Computed values

r2SCAN+rVV10 run on rhombohedral GaAl₄Sb₅ (R3m) finished: average volume per atom = 29.1 A^3/atom
r2SCAN + spin-orbit coupling run on monoclinic YSc₃Se₆ (P2₁/m) finished: VB spin splitting = 0.00 meV, valence-band spin-splitting coefficient α = 0.00 eV Å, spin splitting of the conduction band = 0.00 meV, coefficient α of the linear-in-k spin splitting in the conduction band = 0.00 eV Å
r2SCAN+rVV10 run on C6H18MnN4Se3Sn (P-1), (001) surface, ending in H over 2 H finished: perpendicular relaxation of the outermost hydrogen atoms away from the slab's central plane = 0.01 Å
DD-RSH-CAM run on lanthanum borogermanate stillwellite (P3₁), O vacancy, Wyckoff position 3a (0.01, 0.06, 0.11) (remark: further charges may be stable) finished: (2+/0) transition level above the valence band = 5.74 eV, (2+/0) transition level below the conduction band = 2.20 eV
r2SCAN+U+rVV10 run on triclinic Co(PF₆)₂ (P1̄) finished: elastic stiffness constant C24 = 0.3 GPa, elastic stiffness constant C25 = 1.9 GPa, elastic stiffness constant C26 = 2.0 GPa, elastic stiffness constant C34 = -0.4 GPa, elastic stiffness constant C35 = -3.4 GPa, elastic stiffness constant C36 = 3.6 GPa
mBEEF run on rock-salt cadmium(II) oxide finished: calculated band gap Eg = 0.17 eV; vs measured: band gap 0.8 eV
r2SCAN run on Sc5Ru4Pd (P4/mmm) finished: superconducting transition temperature for μ* = 0.10 = 0.00 K, superconducting transition temperature for μ* = 0.16 = 0.00 K
r2SCAN run on Ba3Lu4O9 (R3) finished: powder d_eff = 1.34 pm/V, largest nonlinear optical coefficient d with fundamental and second harmonic polarised in the same direction = 1.95 pm/V, Miller's rule coefficient Δ = 0.049 pm/V
r2SCAN run on MnGaAl (P42/mmc) (remark: metallic, and in good metals electrons carry most of the heat) finished: Pugh's ductility index (B/G) = 1.34, longitudinal acoustic velocity = 5.97 km s⁻¹, speed of sound (transverse waves) = 3.65 km s⁻¹, vm = 4.03 km s⁻¹, ΘD = 473 K, theoretical minimum κL = 1.1 W m⁻¹ K⁻¹
r2SCAN+rVV10 shifted to the HSE06 gap run on monoclinic Na₂PoO₂(OH)₄ (C2/c) finished: principal refractive index at 589 nm (axis inclined 42° to c) = 1.78, refractive index along the b axis at 589 nm = 1.81, n(589 nm) at 37° from the a axis = 1.83
HSE06 run on 4H-SiC (P63mc), O on C's site next to a vacancy of C finished: (0/-) acceptor level above the valence band = 3.02 eV, (0/-) acceptor level below the conduction band = 0.12 eV
r2SCAN run on tetragonal Co₂RhIr (P4mm) finished: PDOS(EF) of cobalt 3d orbitals per eV per atom of Co = 1.13, PDOS(EF) of rhodium 4d orbitals per eV per atom of Rh = 0.93, PDOS(EF) of iridium 5d orbitals per eV per atom of Ir = 0.89
r2SCAN+rVV10 shifted to the HSE06 gap run on orthorhombic Cs₂ZrAg₂Po₄ (C222) finished: calculated onset–gap separation (E_onset − E_gap) = 0.51 eV, photon energy hν at the 10 per micron onset of direct absorption = 2.49 eV, absorption coefficient at 589 nm from direct transitions = 0.73 per μm, limiting efficiency of a 0.5-micrometre-thick solar cell based on the direct absorption spectrum = 16.0 %
r2SCAN+rVV10 run on rhombohedral Pd₃AuBi₆Sb₂ (R3̄) finished: minimum palladium–bismuth bond distance d_min = 2.76 Å, minimum palladium–antimony bond distance d_min = 2.76 Å, minimum gold–bismuth bond distance d_min = 2.84 Å
r2SCAN with HSE06 band edges run on tetragonal indium monoxide (InO) (I4/mmm), interstitial H atom, growth conditions giving the lowest defect formation energy finished: ΔHf (EF = E_VBM + Eg/2) = 1.08 eV
r2SCAN run on interface between K and BAs (001) finished: interfacial energy γ = -0.19 J/m^2
r2SCAN+rVV10 run on orthorhombic C₅H₂S₄ (P2₁2₁2₁) finished: conduction-band effective mass = 1.40 m₀
HSE06 + spin-orbit coupling run on AgCuS (Cmcm) finished: carrier concentration n = p in the undoped material at 600 K = 2.2e+15 cm^-3, carrier concentration n = p in the undoped material at 900 K = 1.3e+17 cm^-3
r2SCAN+rVV10 run on monoclinic Cs₂Li₂PuTe₄ (C2/m) finished: 5p orbital population per Cs atom (occupied states) = 6.0, occupied Cs 5p band center relative to the valence band maximum = -8.25 eV, 6d orbital population per Pu atom (occupied states) = 2.4, 5f orbital population per Pu atom (occupied states) = 5.2, occupied Pu 5f band center relative to the valence band maximum = -1.21 eV, 5s orbital population per Te atom (occupied states) = 1.7
r2SCAN+rVV10 run on triclinic C₁₅H₂₆O₃S (P1) finished: shear modulus = 6.4 GPa, modulus of elasticity = 16.2 GPa, Poisson's ratio ν = 0.27, mass density = 1.34 g/cm3, B = 11.5 GPa, universal anisotropy factor AU = 2.6
r2SCAN+rVV10 with HSE06 band edges run on 2H-molybdenum disulphide, H substituting for S finished: free-to-bound emission linewidth at 300 K (hole capture in charge state -1) = 0.18 eV
r2SCAN+rVV10 run on 4H-SnS2 (P63mc), at 4 GPa finished: photon energy at which the absorption coefficient reaches 10 μm⁻¹ = 2.523 eV, power reflection coefficient at 589 nm = 28.59 %, index of refraction at 589 nm = 3.297, k at 589 nm = 0.049, index of refraction at 193 nm = 2.539, k at 193 nm = 2.531; vs measured: SnS2 (P-3m1) at ambient pressure: refractive index 2.85 (in the basal plane)
r2SCAN+rVV10 run on tetragonal BeGeP₂ (I4̄2d), (213) slab (remark: may be polar) finished: surface formation energy = 1.45 J/m^2
r2SCAN+rVV10 run on hexagonal W₃MoSe₄S₄ (P6̄m2), evaluated at temperature T = 300 K finished: median speed of heat-carrying phonons along the highest-κ direction = 2.4 km s⁻¹, median lifetime of heat-carrying phonons along the direction of highest thermal conductivity = 56 ps
r2SCAN run on SrRuPb2O6 (P21/c) finished: total magnetic moment per atom = 0.20 Bohr magnetons per atom
r2SCAN+U+rVV10 run on orthorhombic cesium tetrachlorocuprate(II) (Cs₂CuCl₄) (Pnma) finished: enthalpy of formation = -1.67 eV per atom
r2SCAN run on monoclinic Li₂Cu(AsO₄)(CO₃) (P2₁/m) finished: Vzz at the Li nucleus = -0.161 ×10²¹ V/m², Li-site field-gradient asymmetry parameter = 0.80, Li quadrupolar coupling constant CQ (absolute value) = 0.156 MHz, highest Li NQR frequency = 0.086 MHz, Vzz at the Cu nucleus = -19.2 ×10²¹ V/m², Cu-site field-gradient asymmetry parameter = 0.35
r2SCAN run on tetragonal VCrCo₂ (P4/mmm) finished: DOS at the Fermi level = 0.66 per eV per atom
r2SCAN run on PtO (P42/mmc) finished: 5d orbital population per Pt atom (occupied states) = 8.4, EF-referenced center of mass of the occupied Pt 5d partial DOS = -3.30 eV, 2p orbital population per O atom (occupied states) = 4.9, EF-referenced center of mass of the occupied O 2p partial DOS = -7.24 eV
r2SCAN run on triclinic BaZr(IO₃)₆ (P1̄) finished: ⟨V_Bader⟩(Ba) = 24.1 Å3, ⟨V_Bader⟩(Zr) = 9.9 Å3, ⟨V_Bader⟩(I) = 17.6 Å3, ⟨V_Bader⟩(O) = 16.2 Å3
r2SCAN+rVV10 run on Ag2BeSnS4 (I-42m), (213) surface (remark: may be polar) finished: surface formation energy = 0.68 J/m^2
r2SCAN run on orthorhombic Sc₄Cu₃Zn (Pmmm) finished: width of the hyperbolic region = 0.00 eV, avg. Im ε_inter for λ from 800 to 2500 nm = 20